We ran r2SCAN meta-GGA on AlFeLi2O4 (No. 31) and found that its calculated bandgap energy is 2.70 eV. In the lab, HfNiSn (F-43m) shows a band gap of 0.49 eV (roughly, above 200 K, from the activation of conduction, on a single crystal). When hafnium nickel stannide half-Heusler (ε_biax = +3.6% in the (001) plane) is calculated with GW (G0W0 from PBE), the calculated bandgap energy is 0.69 eV. Experimentally, BC2N (phase not stated) has a band gap of 2.0 eV. When BC2N (No. 38) is calculated with HSE06 hybrid DFT, the calculated bandgap energy is 1.55 eV. We ran r2SCAN meta-GGA on OsNb2 (No. 139) and found that its calculated bandgap energy is 0.00 eV. We ran GW (G0W0 from r2SCAN) on Al3ScO3N2 (No. 186) and found that its calculated bandgap energy is 6.32 eV. When BiKO2 (No. 15) is calculated with HSE06 hybrid DFT, the calculated bandgap energy is 2.62 eV. When Al3Re (No. 71) is calculated with r2SCAN meta-GGA, the calculated bandgap energy is 0.00 eV. In experiments on MgTe (P63mc), the band gap is 3.49 eV (β, wurtzite, direct). We ran DD-r2SCANH with spin-orbit coupling on wurtzite magnesium telluride and found that its calculated bandgap energy is 3.91 eV. In the lab, SnSe2 (P-3m1) shows a band gap of 1.03 eV. We ran rSCAN on 1T-tin(IV) selenide and found that its calculated bandgap energy is 0.60 eV. When CoV3 (No. 223) (cell parameters taken from V3Ir) is calculated with r2SCAN meta-GGA, the calculated bandgap energy is 0.00 eV. Experimentally, SrS (Fm-3m) has a band gap of 4.1 eV. We ran HSE06 hybrid DFT on rock-salt SrS (Fm-3m) and found that its calculated bandgap energy is 3.41 eV. We ran GGA-PBEsol on Ni3CdN (Pm-3m) (+3% biaxial strain in the (001) plane) and found that its calculated bandgap energy is 0.00 eV. When Al2InP3 (No. 156) is calculated with HSE06 hybrid DFT, the calculated bandgap energy is 1.96 eV. We ran PBE0@PBE on LiNaH2 (No. 123) and found that its calculated bandgap energy is 5.36 eV. Experimentally, HgIn2S4 (Fd-3m) has a band gap of 1.67 eV (10 K, optical transmission). We ran HSE06 hybrid DFT on spinel mercury thioindate and found that its calculated bandgap energy is 1.42 eV. We ran HSE06 hybrid DFT on hafnium zirconate (HfZrO4) (No. 119) and found that its calculated bandgap energy is 5.71 eV. When half-Heusler PtHfGe is calculated with WC, the calculated bandgap energy is 1.28 eV. We ran GGA-PBE on Ni2GeSi (P21/m) (+2.4% biaxial strain in the (001) plane) and found that its calculated bandgap energy is 0.00 eV. When Ba2CdZnO2S2 (I-4m2) is calculated with HSE06 hybrid DFT, the calculated bandgap energy is 2.02 eV. When ZnSiN2 (R3m) (-1.5% biaxial strain in the (0001) plane) is calculated with GGA-PBE, the calculated bandgap energy is 0.87 eV. Experimentally, As2Te2Se (amorphous) has an optical gap of 0.83 eV (298 K, photon energy where absorption coefficient is about 8 cm-1, optical transmission). We ran rev-vdW-DF2 on As2Te2Se (No. 166) and found that its calculated bandgap energy is 0.34 eV. In the lab, AlSb (F-43m) shows a band gap of 1.6 eV (sphalerite, 298 K). When aluminium antimonide (AlSb) is calculated with GW (G0W0 from LDA), the calculated bandgap energy is 1.58 eV. When TaRbTeO6 (No. 74) is calculated with HSE06 hybrid DFT, the calculated bandgap energy is 4.11 eV. When Cs2LuAuI6 (Fm-3m) is calculated with HSE06 hybrid DFT, the calculated bandgap energy is 1.83 eV. As measured, Ni2U (P63/mmc) has a band gap of 0 eV (hexagonal Laves, a metal, no gap). We ran GGA-PBE on MgZn2-type Ni2U and found that its calculated bandgap energy is 0.00 eV. When LiKF2 (No. 123) is calculated with HSE06 hybrid DFT, the calculated bandgap energy is 7.45 eV. When Tl2Te (P63/mmc) is calculated with r2SCAN+rVV10, the calculated bandgap energy is 0.00 eV. When Hf2SO (No. 187) is calculated with optB88-vdW, the calculated bandgap energy is 0.00 eV. When NbRbO2 (No. 194) is calculated with HSE06 hybrid DFT, the calculated bandgap energy is 1.44 eV. When SrTe (Fm-3m) is measured, the smallest direct gap is 3.6 eV (optical spectroscopy). When NaCl-type strontium monotelluride is calculated with DFT-LDA, the calculated bandgap energy is 1.47 eV. In experiments on Al0.5In0.5N (alloy, wurtzite, P63mc), the optical gap is 2.56 eV (film, sputtered on sapphire, degenerate n-type 10^20-10^21 cm-3, Burstein-Moss shifted). When InAlN2 (P3m1) is calculated with WC, the calculated bandgap energy is 0.92 eV. When RbNa2AgO2 (Pnnm) is calculated with HSE06 hybrid DFT, the calculated bandgap energy is 3.18 eV.